{"formula": "Ni3ZnAlGe5", "sg": "#71", "xc": "GGA-PBEsol", "cell volume per atom [Å³/atom]": 14.6}
{"formula": "elpasolite Cs2KTbCl6", "xc": "r²SCAN+rVV10", "cell volume per atom [Å³/atom]": 34.1}
{"formula": "ScSbO4", "sg": "Cmmm", "case": "-1% biaxial strain in the (010) plane", "xc": "r²SCAN", "cell volume per atom [Å³/atom]": 11.7}
{"formula": "La6Sb4O12Se3", "sg": "#227", "xc": "r²SCAN", "cell volume per atom [Å³/atom]": 18.6}
{"formula": "GeBi4Te7", "sg": "P-3m1", "xc": "LDA", "cell volume per atom [Å³/atom]": 31.8}
{"formula": "CuAu-ordered Ga2PAs", "sg": "P-4m2", "case": "+1% biaxial strain in the (001) plane", "xc": "GFN1-xTB (tight binding)", "cell volume per atom [Å³/atom]": 23.4}
{"formula": "PuAl3", "sg": "#166", "xc": "r²SCAN", "cell volume per atom [Å³/atom]": 19.2}
{"formula": "C11H10Cl2N2NiO", "sg": "#2", "xc": "r²SCAN+rVV10", "cell volume per atom [Å³/atom]": 10.7}
{"formula": "ZnHg2SSe2", "sg": "#156", "case": "pressure: 6 GPa", "xc": "CHGNet 0.3.0 (machine-learned potential)", "cell volume per atom [Å³/atom]": 20.2}
{"formula": "Sc5Rh4Ga", "sg": "#123", "xc": "r²SCAN", "cell volume per atom [Å³/atom]": 17.0}
{"formula": "Ca2Mg2SiGe", "sg": "P21/m", "xc": "HSE", "cell volume per atom [Å³/atom]": 23.0}
{"formula": "Hf3Zr3PdSb2", "sg": "P-62m", "case": "+3% biaxial strain in the (0001) plane", "xc": "GGA-PBEsol", "cell volume per atom [Å³/atom]": 21.6}
{"formula": "RbYAuTe3", "sg": "Cmcm", "xc": "r²SCAN+rVV10", "cell volume per atom [Å³/atom]": 33.0}
{"formula": "Co2NiPt3", "sg": "Cmmm", "xc": "r²SCAN", "cell volume per atom [Å³/atom]": 13.3}
{"formula": "Sr4Sb2Se", "sg": "#139", "xc": "AM05", "cell volume per atom [Å³/atom]": 38.1}
{"formula": "DyCl3", "sg": "C2/m", "xc": "r²SCAN+rVV10", "cell volume per atom [Å³/atom]": 29.8, "experimental value": "DyCl3 (Cmcm): volume = 23.97 Å³/atom (diffraction)"}
{"formula": "Ca2Pd4P3", "sg": "#119", "xc": "r²SCAN", "cell volume per atom [Å³/atom]": 17.9}
{"formula": "alpha-calcium tetrahydroborate", "sg": "#70", "xc": "r²SCAN", "cell volume per atom [Å³/atom]": 9.5}
{"formula": "PdCu15", "sg": "#187", "xc": "SevenNet-0 (machine-learned potential)", "cell volume per atom [Å³/atom]": 12.1}
{"formula": "Sn4Pb2S3Te3", "sg": "#156", "xc": "GGA-PBEsol", "cell volume per atom [Å³/atom]": 27.8}
{"formula": "IrPdSi", "sg": "#129", "xc": "SevenNet-l3i5 (machine-learned potential)", "cell volume per atom [Å³/atom]": 14.5}
{"formula": "MgCo4(P2O7)4", "sg": "#1", "xc": "r²SCAN+U", "cell volume per atom [Å³/atom]": 11.4}
{"formula": "PdNi2InSb", "sg": "#156", "case": "biaxial ε∥ = +3%, (0001) plane", "xc": "r²SCAN", "cell volume per atom [Å³/atom]": 17.0}
{"formula": "NaPtAtO6", "sg": "#149", "xc": "r²SCAN", "cell volume per atom [Å³/atom]": 13.8}
{"formula": "Ag2In2SiS6", "sg": "Cc", "xc": "r²SCAN", "cell volume per atom [Å³/atom]": 23.1}
{"formula": "W4MnSi2", "sg": "#67", "xc": "r²SCAN", "cell volume per atom [Å³/atom]": 14.0}
{"formula": "Hf2GeO6", "sg": "#2", "xc": "r²SCAN", "cell volume per atom [Å³/atom]": 10.7}
{"formula": "SrMgAu11", "sg": "C2/m", "xc": "r²SCAN", "cell volume per atom [Å³/atom]": 19.3}
{"formula": "KNa3N4Cl2", "sg": "#8", "xc": "PET-MAD-S 1.6 (machine-learned potential)", "cell volume per atom [Å³/atom]": 18.4}
{"formula": "KNiInF6", "sg": "#163", "xc": "r²SCAN+U", "cell volume per atom [Å³/atom]": 16.2}
{"formula": "BaSrMg", "sg": "#216", "xc": "HISS", "cell volume per atom [Å³/atom]": 54.8}
{"formula": "zirconium monosulfide", "sg": "#129", "xc": "optB88-vdW", "cell volume per atom [Å³/atom]": 18.0, "experimental value": "volume = 19.88 Å³/atom (diffraction)"}